Computed values

crystal  symmetry  case  method  remark  result  experimental value
SrPdCr2O8  P-3  -  r2SCAN meta-GGA  -  magnitude of the Cr quadrupole coupling constant 8.05 MHz; position of the highest-frequency peak in the chromium NQR spectrum 4.03 MHz  -
Ca2Mn(PO4)2·2H2O  P-1  at 300 K  r2SCAN+U  -  median mean free path Λ of thermal energy carriers 13 nm; median speed of heat-carrying phonons 3.3 km s⁻¹; median lifetime of heat-carrying phonons 3.7 ps  -
Fe3Ni3Si2  Pmmm  -  r2SCAN meta-GGA  -  shear modulus 78.6 GPa; elastic modulus 209 GPa; Poisson's ratio (μ) 0.33; D_calc 7.55 g cm⁻³; K 200 GPa; elastic anisotropy (universal index) 1.4  -
Fe2Ti3N3  I4/mmm  u: 4.6, double counting: following, bands: r2scan, kelvin: 600  r2SCAN+DMFT at 600 K with U = 4.6 eV  -  magnetic-ion contribution to the states at the poorer edge of the DMFT gap (0 if there is no gap or a wide band sets it) 0.00 %  -
YRh₃B₂  P6/mmm, no. 191  -  r2SCAN meta-GGA  -  ħω_ph at 50% of cumulative ρ(77 K) 9.5 meV  -
P6₃/mmc MoTe₂(0001) with an I4/mmm Rb₂HgO₂(101) overlayer  -  -  r2SCAN+rVV10  -  W_sep 0.225 J m-2; minimum distance across the interface d_min 3.50 Å; interface dipole potential step ΔV -1.07 eV  -
RbAu(SO₄)₂  P1̄, no. 2  free holes  HSE06 with spin–orbit coupling  -  maximum power factor per unit relaxation time (PF/τ) at 300 K 7.0 ×10¹⁰ W/(m K² s); maximum power factor per unit relaxation time (PF/τ) at 600 K 12 ×10¹⁰ W/(m K² s); maximum power factor per unit relaxation time (PF/τ) at 900 K 14 ×10¹⁰ W/(m K² s)  -
Ba₂Sn₃Sb₆  Pnma, no. 62  -  r2SCAN+rVV10 shifted to the HSE06 gap  -  n_∞ 4.79; optical permittivity ε_opt 22.9; refractive index at a wavelength of 589 nm 4.76; long-wavelength Δn 0.939; birefringence at 589 nm 0.309; direct absorption edge (α = 1 μm⁻¹) 0.41 eV  -
V₆ZnAl  Amm2, no. 38  -  r2SCAN meta-GGA  -  distance between nearest vanadium atoms 2.57 Å; V–Al nearest-neighbor distance 2.61 Å; V–Zn nearest-neighbor distance 2.62 Å  -
B2 YAu  -  temperature: 300  self-consistent phonons (a learned potential corrected by r2SCAN, on DFT's structure as the potential relaxed it when warm)  -  lowest static mode wavenumber in the superlattice at 300 K from SCPH using an r2SCAN-corrected machine-learned force field 28 1/cm; lowest static phonon frequency among unit-cell-doubling modes at 300 K from SCPH using an r²SCAN-corrected interatomic potential 28 1/cm; static frequency of the lowest Γ-point optical phonon at 300 K from SCPH with an r2SCAN-corrected potential 99 1/cm; anharmonicity measure σ including zero-point motion at 300 K from SCPH with an r2SCAN-corrected potential 0.32; equilibrium volume at 300 K (SCPH, r2SCAN-corrected MLIP) 23.31 A^3/atom; vibrational contribution to the free energy at 300 K by SCPH with an interatomic potential corrected to the r2SCAN level -75.7 meV/atom  volume = 22.54 Å³/atom (diffraction)
BaHfPb₂O₆  F4̄3m, no. 216  -  GAM  -  electron effective mass m* 0.37 m_e  -
TlICl₆  R3̄m, no. 166  -  mBEEF  -  average volume per atom 34 A^3/atom  -
amorphous B67Si18Li15 oxide  -  -  r2SCAN with HSE06's shift  a learned potential made the glass  calculated Tauc bandgap E_g 7.533 eV; refractive index (633 nm) 1.491  -
In₆N₂P₃Sb  Pm, no. 6  -  MACE-MPA-0 (machine-learned potential)  -  average volume per atom 24 A^3/atom  -
CuAu-ordered copper aluminum disulfide  -  at 9 gigapascals  DFT (PBEsol)  without LO-TO splitting  ω_max(Γ) 491 1/cm  CuAlS2 (I-42d) at ambient pressure: highest zone-centre phonon = 446 cm⁻¹ (single crystal, 300 K, Raman scattering)
Ti₅O₈  P1, no. 1  -  r2SCAN+U  -  electron effective mass m* 16.00 m_e  -
Ag2GaAlO4  P-3m1  -  r2SCAN meta-GGA  -  calculated band gap 1.5 eV  -
RbAgCO₃  Ibca, no. 73  -  r2SCAN meta-GGA  -  energy above the hull (EAH) 0.0 meV/atom; crystal binding energy relative to isolated atoms 4.70 eV atom⁻¹; D_calc 4.48 g cm⁻³  -
CdGe0.875Si0.125P2  I-42d  random alloy  HSE06 hybrid DFT  -  calculated electronic band gap E_g with SOC included 1.79 eV  -
HfGe2O6  C2/c  Mn on Hf's site  r2SCAN with HSE06 band edges  further charges may be stable  PL band width W(300 K) for hole capture by the -1 state 0.69 eV  -
Y₂ZrO₅  Pnma, no. 62  T = 600 K  r2SCAN meta-GGA  -  size of cubic forces relative to harmonic forces in per cent for classical thermal motion 16; % of heat-carrying phonon scattering from 4ph processes 8; tunnelling contribution as a percentage of thermal conductivity 25  -
CsLa₃Ir₃Si₁₀  Pmmn, no. 59  -  r2SCAN meta-GGA  -  E_surf for the lowest-energy termination of the most easily formed face 0.03 J m-2; Φ (lowest-energy face, lowest-energy termination) 1.33 eV  -
BaCa₂P₂  P3̄m1, no. 164  -  DFT-LDA  -  calculated band gap 1.4 eV  -
ScCu₂Ga  P4/mmm, no. 123  -  HSE06 hybrid DFT  -  elastic stiffness coefficient c13 85.51 GPa; elastic stiffness coefficient c33 130.5 GPa; elastic stiffness coefficient c44 18.34 GPa; VRH Poisson's ratio 0.383; isotropic aggregate V_P 4.365 km s⁻¹; transverse sound velocity v_t of the polycrystalline aggregate 1.903 km s⁻¹  -
Yb₂TeO₆  P321, no. 150  -  HSE06 hybrid DFT  -  calculated band gap 4.6 eV  -
orthorhombic MnAl₆  -  -  r2SCAN meta-GGA  -  N(E_F) 0.30 per eV per atom  -
Ba₇Mn(BO₃)₆  R3̄, no. 148  -  r2SCAN+U  -  stiffness coefficient c15 0.1 GPa  -
Fe₂CuGe₂  Pmma, no. 51  -  r2SCAN meta-GGA  -  electric field gradient V_zz at Cu 4.32 ×10²¹ V/m²; EFG asymmetry parameter η at the Cu site 0.02; magnitude of the Cu quadrupole coupling constant 23.0 MHz; position of the highest-frequency peak in the copper NQR spectrum 11.5 MHz  -
cadmium selenide  R3m, no. 160  -  r2SCAN+rVV10  -  one-dimensional rms displacement of Cd atoms at 0 K 0.048 Å; one-dimensional rms displacement of Se atoms at 0 K 0.046 Å  -
Ag₂Cd₃P₁₀  R3m, no. 160  point defect Ge(P), at (0, 0, 0.53) on Wyckoff site 3a, growth optimized to form this defect  r2SCAN with HSE06 band edges  -  defect formation energy E^f for a mid-gap Fermi level 0.76 eV  -
Y₄Ru₃Pt  P4/mmm, no. 123  -  r2SCAN meta-GGA  -  abs. cross section per particle volume (small sphere in water, 400–700 nm) 21 μm²/μm³; abs. cross section per particle volume (small sphere in water, 700–1350 nm) 6.8 μm²/μm³  -
VCo4Zn3  P4/mmm  -  r2SCAN meta-GGA  -  shear modulus 90 GPa; elastic modulus 226 GPa  -